DFT results

NaNO2 (#44) by GLLB-SC => calculated Eg 4.48 eV [measured: optical gap 3.14 eV (293.15 K, optical absorption edge)]
La3MgBi5 (P63/mcm) by r2SCAN => net spin moment 0.00 μB/atom